{"formula": "Al4SiC4", "sg": "Pnma", "xc": "G0W0 with the Wannier-Mott model (from r2SCAN)", "remark": "with the binding by the Wannier-Mott model", "calculated optical gap by G0W0 and the Bethe-Salpeter equation [eV]": 2.26, "energy of the lowest direct exciton by G0W0 and the Bethe-Salpeter equation [eV]": 2.29, "measured": "Al4SiC4 (hexagonal wurtzite-type Al4SiC4, P63mc): band gap = 2.5 eV (phase modulated spectroscopic ellipsometry)"}
{"formula": "MoSe2(0001) [P6_3/mmc]/Te(10-10) [P3_121] interface", "xc": "r2SCAN+rVV10 with HSE06 band edges", "valence offset (film less substrate) [eV]": -0.74, "conduction offset (film less substrate) [eV]": 0.25}
{"formula": "Sc3Au4Al7", "sg": "C2/m", "xc": "DFT (r2SCAN)", "states at the Fermi level per eV per atom of its element (Sc 3d)": 0.68, "states at the Fermi level per eV per atom of its element (Au 5d)": 0.059, "states at the Fermi level per eV per atom of its element (Al 3p)": 0.20}
{"formula": "Ni2In2Ga", "sg": "P-3m1", "xc": "DFT (r2SCAN)", "net moment [μB per atom]": 0.0}
{"formula": "Pd3Au4Al4", "sg": "Immm", "xc": "DFT (r2SCAN)", "interband ε2 (0.5 eV)": 63, "interband ε2 (0.75 eV)": 47, "interband ε2 (1 eV)": 38, "interband ε2 (1.25 eV)": 29, "interband ε2 (1.5 eV)": 20, "interband ε2 (2 eV)": 18}
{"formula": "HfTa3C3Si", "sg": "R3m", "xc": "hybrid DFT (HSE06)", "calculated band gap [eV]": 0.0}
{"formula": "WMo3Te2Se6", "sg": "P-6m2", "xc": "r2SCAN+rVV10", "electron density of states mass [m_e]": 2.7, "effective density of conduction states at 300 K [per cm³]": 1.1e+20, "distance to the next conduction band [eV]": 0.00, "hole mass [m_e]": 0.91, "hole density of states mass [m_e]": 1.7, "effective density of valence states at 300 K [per cm³]": 5.6e+19}
{"formula": "Ba2CrO4", "sg": "Pnma", "case": "neutral vacant O site (VO), Wyckoff position 8d at (0.19, 0.0, 0.65), in the O-rich limit", "xc": "r2SCAN+U", "defect formation energy [eV]": 5.2}